Calculated properties

monoclinic MgS6Sr5 (#12) (uniaxial strain ∥ [010]: +1.2%) was studied in HSE06 hybrid DFT, where its theoretical bandgap equals 3.51 eV.
Within evGW@r²SCAN, orthorhombic CdMoO6Te (#18) is found to have a theoretical bandgap of 5.47 eV. Experimentally, CdMoO6Te (tetragonal, P-421m) has a band gap of 3.59 eV.
Mg2CdTeSe2 (Cmc21) was studied in r2SCAN meta-GGA, where its theoretical bandgap equals 2.46 eV.
Within r2SCAN meta-GGA, imiterite (Ag2HgS2) (P21/c) is found to have a theoretical bandgap of 0.88 eV.
Within DFT (PBEsol), orthorhombic GaPd2Y (001) (#62) (d_slab = 8.3 Å) is found to have a theoretical bandgap of 0.00 eV.
Mg2SeI2 (P-3m1) was studied in HSE06+D3(BJ), where its theoretical bandgap equals 3.34 eV.
Within r2SCAN meta-GGA, Ti3Re2FeO (Fd-3m) is found to have a theoretical bandgap of 0.00 eV.
Within RS-DDH, rhombohedral ordered Cd0.2Zn0.8S (#160) (applied [0001]–[11-20] shear of +5.4%) is found to have a theoretical bandgap of 2.90 eV. Experimentally, Cd0.2Zn0.8S (alloy, F-43m) has a band gap of 3.25 eV (film, 190 nm, optical absorption).
Within GW (G0W0 from r²SCAN), anti-bixbyite Ca3N2 is found to have a theoretical bandgap of 2.19 eV. As measured, it has a band gap of 1.55 eV (α, anti-bixbyite).
Within r²SCAN+rVV10, rhombohedral LaSTeY (#160) is found to have a theoretical bandgap of 0.00 eV.
monoclinic S8SnV2W (#10) was studied in optB86b-vdW, where its theoretical bandgap equals 0.00 eV.
Within revTPSS, Sc2Se3 (R-3c) is found to have a theoretical bandgap of 1.20 eV. In the lab, Sc2Se3 (Fddd) shows a band gap of 2.13 eV.
monoclinic ordered In0.6Al0.4As0.4Sb0.6 (#8) (ε_biax = +2% in the (001) plane) was studied in HSEsol, where its theoretical bandgap equals 0.64 eV.
Within r2SCAN meta-GGA, Cd2Pb3S3Se2 (R-3m) is found to have a theoretical bandgap of 1.08 eV.
Within HSE06 hybrid DFT, monoclinic HgO2PbTl2 (#11) is found to have a theoretical bandgap of 0.50 eV.
Within G0W0 with spin-orbit coupling, MoSiP4 (R3m) is found to have a theoretical bandgap of 0.59 eV.
Within HSE06 hybrid DFT, tetragonal GeO12Pb4Ti3 (#107) is found to have a theoretical bandgap of 3.23 eV.
orthorhombic B4LiNaO7 (#43) was studied in GW (G0W0 from r²SCAN), where its theoretical bandgap equals 9.58 eV.
trigonal AsBaBiO6 (#149) was studied in r2SCAN meta-GGA, where its theoretical bandgap equals 2.21 eV.
RbK2HoV2O8 (P-3m1) was studied in HSE06 hybrid DFT (remark: 4f levels left out), where its theoretical bandgap equals 4.98 eV.
C23H19N3S2 (C2) was studied in HSE06 hybrid DFT, where its theoretical bandgap equals 3.47 eV.
Within B3LYP, B2 AuCs (using the r²SCAN-relaxed structure) is found to have a theoretical bandgap of 1.82 eV. Experiment gives it an optical gap of 2.6 eV (optical absorption).
orthorhombic BeCoO6Si2 (#72) was studied in r²SCAN+U, where its theoretical bandgap equals 3.94 eV.
monoclinic PtSr2Zn (#11) was studied in HSE12, where its theoretical bandgap equals 0.00 eV.